Laboratory data

- Tb (hcp, P63/mmc, 2 atoms per cell, X-ray diffraction): cell volume (measured) 63.04 Å³
- K2Cr2O7 (C2/c, Z = 4, 293 K, diffraction): cell volume (measured) 717.4 Å³
- UBe13 (Fm-3c, 112 atoms per cell, diffraction): cell volume (measured) 1079 Å³
- P2Os (Pnnm, Z = 2, diffraction): cell volume (measured) 87.87 Å³
- TlTb3C (cubic antiperovskite, Pm-3m, Z = 1): cell volume (measured) 118.6 Å³
- Mn2Sb (P4/nmm, Z = 2, diffraction): cell volume (measured) 109 Å³
- HgBa2Ca2Cu3O8 (tetragonal, P4/mmm, 16 atoms per cell, Tc 110 K): cell volume (measured) 235.4 Å³
- C3H4FO (P-1, Z = 4, 291 K, diffraction): cell volume (measured) 329 Å³
- Tl2SiF6 (Fm-3m, 36 atoms per cell, 293 K, powder X-ray diffraction): cell volume (measured) 627.9 Å³
- Nb2SC (P63/mmc, 8 atoms per cell, 293 K, powder XRD): cell volume (measured) 107 Å³
- YS (Fm-3m, Z = 4, diffraction): cell volume (measured) 165.2 Å³
- V (Im-3m, 2 atoms per cell, 298 K, X-ray diffraction): cell volume (measured) 27.65 Å³
- K3(MnO4)2 (hexagonal, Ba3(AsO4)2 type, R-3m, hexagonal axes, Z = 3, X-ray diffraction): cell volume (measured) 616 Å³
- Cu4SnS4 (P21/c, Z = 8, 170 K, diffraction): cell volume (measured) 1344 Å³
- LaAgSO (P4/nmm, 8 atoms per cell, single crystal, single-crystal X-ray diffraction): cell volume (measured) 148.3 Å³
- SrSiNi2 (Pmmn, Z = 2, X-ray diffraction): cell volume (measured) 149.2 Å³